r²SCAN predicts that MgBeF4 (space group I4_1/a, tetragonal) has a volume of 9.0 Å^3/atom.
HSE gives C12H9Cl4NO (space group P-1, triclinic) a calculated band gap of 4.47 eV.
r²SCAN predicts that Mg2RhZn (space group Pm, monoclinic) has an unscreened intraband plasma energy of 4.32 eV, a smallest principal Drude plasma energy ħω_p of 3.31 eV, a lowest plasmon energy of 13.41 eV, a plasmonic figure of merit −ε′/ε″ at 633 nm of 0.17, an αs (opaque sample) of 40 % and a daylight transmission at 10 nm thickness of 30 %.
HSE gives the (110) surface of Hf4C3N (space group P4/mmm) (11.4 Å film) (remark: doubtful: it includes the strain energy of another functional's geometry) a surface energy γ of 1.72 J m⁻².
HSE predicts that Sr10PbBi4HfO24 (space group P-1) has a calculated Eg^SOC of 2.50 eV.
r2SCAN+U gives LiFeW2O8 (space group C2/c) a conduction-band effective mass of 35.00 m_e.
r²SCAN gives La2UO6 (space group Immm, orthorhombic) an energy separation between the two highest valence bands of 0.17 eV.
r²SCAN gives CaZn2GaAl (space group Imm2, orthorhombic) a plasma frequency of 5.93 eV, an rms Fermi velocity ⟨v_F²⟩^(1/2) of 8.55 ×10⁵ m/s, a product of resistivity and mean free path of 12.4 ×10⁻¹⁶ Ω m², a lowest plasma frequency ωp of 5.75 eV, a maximum plasma frequency of 6.06 eV and a ρ0λ along the best axis of 12.3 ×10⁻¹⁶ Ω m².
r²SCAN gives a (010)-oriented surface of ordered PbSnSe0.5Te1.5 (space group C2/m, monoclinic) (6.7 Å film) a mean NN distance of 2.960 angstrom, a slab thickness d between the centres of the outermost atoms of 4.585 angstrom and a shortest interatomic distance d_min of 2.756 angstrom.
r²SCAN predicts that TaPt (space group Pmma, orthorhombic) has an E_form of -0.67 eV per atom.
r²SCAN gives Na5NiO2S (space group P4/mmm, tetragonal) a bandgap pressure coefficient αP of -7.9 meV/GPa, a calculated band gap volume deformation potential of 0.32 eV, a calculated direct-gap volume deformation potential aV of 0.26 eV, a volume dependence of the magnetic moment, ∂ln m/∂ln V of 0.12 and a K of 40.5 GPa.
r2SCAN+rVV10 with dielectric-dependent hybrid r2SCAN band edges predicts that P-4m2 Ga2AsP(100) [zincblende (110)] on F-43m GaAs(110) (remark: not checked against measurements) has a valence band step from the substrate to the film of -0.21 eV and a conduction band step from the substrate to the film of 0.29 eV.
r²SCAN gives a (010)-oriented surface of CsNa2BO3 (space group Pmmn, orthorhombic) (Na-terminated, with CsBO3 beneath) a Δz of surface Na (positive away from the slab center) of -0.37 angstrom.
r2SCAN+rVV10 with HSE06 band edges gives F incorporated on the Se sublattice (FSe) in GeSe2 (space group Fdd2, orthorhombic) (site 16b at 0.06 0.13 0.67, in the growth that favours it most) a ΔHf (EF = E_VBM + Eg/2) of 1.23 eV.
r2SCAN+rVV10 with HSE06 band edges predicts that Pmmn Ag3Sn(001) on top of P-4m2 CdZnTe2(001) [zincblende (100)] (remark: this method failed a lab check: a barrier's change between two metals on one substrate) has a barrier height ΦBn of 0.86 eV and a barrier height ΦBp of 0.67 eV.
SevenNet-0 (machine-learned potential) predicts that Cd4S3Te (space group Cmmm) has a lowest Γ-point phonon frequency excluding acoustic modes (imaginary reported as negative) of -49.66 cm-1.
r2SCAN+rVV10 gives Pd(111) on Mo5Si3(101) (W5Si3 structure) an equilibrium interface separation deq of 1.82 angstrom.
LDA (VWN) gives I (space group I4/mmm, tetragonal) a calculated band gap of 0.00 eV. In experiments on I (Cmce), the band gap is 1.3 eV.
HSE predicts that the (10-2) surface of NaBC6H3F5 (space group P21) (ending in F over H, from the bulk band edges) has an E_vac − E_CBM of 1.81 eV.
r²SCAN predicts that MnGaSi (space group I4/mmm) has an E_form of -0.12 eV per atom.
r²SCAN gives ScPt2Ga (space group I4/mmm, tetragonal) a plasma frequency of 2.48 eV, an rms Fermi velocity ⟨v_F²⟩^(1/2) of 4.82 ×10⁵ m/s, a product of resistivity and mean free path of 42.2 ×10⁻¹⁶ Ω m², a lowest plasma frequency ωp of 2.15 eV, a maximum plasma frequency of 3.03 eV and a ρ0λ along the best axis of 29.7 ×10⁻¹⁶ Ω m².
TASK predicts that AlBP2 (space group R3m, rhombohedral) (at 4.5 GPa) has a calculated band gap of 1.02 eV.
r2SCAN+rVV10 predicts that Ca6Sb2PS (space group P2_1/c, monoclinic) has a first-neighbor distance r(Ca–P) of 2.74 angstrom, a first-neighbor distance r(Ca–S) of 2.76 angstrom and a first-neighbor distance r(Ca–Sb) of 3.13 angstrom.
r2SCAN+U predicts that K2NiPuO6 (space group I4/mmm, tetragonal) has an E_form of -1.99 eV per atom.
r2SCAN+rVV10 predicts that Ba4Sb2O (space group P21/m) has a calculated lowest direct energy gap with spin–orbit effects of 1.15 eV.
MS-B86bl gives SrMoF6 (space group R-3m, rhombohedral) a magnetic moment per atom of 0.25 μ_B/atom.
r²SCAN predicts that LiPdF4 (space group P2_1/c, monoclinic) has a magnetic moment per atom of 0.00 μ_B/atom.
PET-OMAD-S (machine-learned potential) predicts that Cd3ZnTe4 (space group P-4m2) has a volume of 32.6 Å^3/atom.
r²SCAN predicts that BaPdZnAl (space group R3m, rhombohedral) has a Vzz at the Ba nucleus of -13.7 ×10²¹ V/m², a ηQ(Ba) of 0.00, an abs(CQ) for Ba of 78.2 MHz, a highest ν_NQR(Ba) of 39.1 MHz, a Vzz at the Pd nucleus of 5.62 ×10²¹ V/m² and a ηQ(Pd) of 0.00.
r²SCAN gives Sc2Zr3NbN6 (space group C2/m, monoclinic) an unscreened intraband plasma energy of 5.28 eV, a smallest principal Drude plasma energy ħω_p of 4.01 eV, a lowest plasmon energy of 2.90 eV, a transparency bandwidth above the plasmon resonance of 0.30 eV, a plasmonic figure of merit −ε′/ε″ at 633 nm of 2.9 and an αs (opaque sample) of 24 %.
r²SCAN predicts that WMo4 (space group C2/m) has a lowest Γ-point phonon frequency excluding acoustic modes (imaginary reported as negative) of 144.7 cm-1.
r2SCAN+U gives CaZrV2O7 (space group C2, monoclinic) a conduction-band effective mass of 2.40 m_e.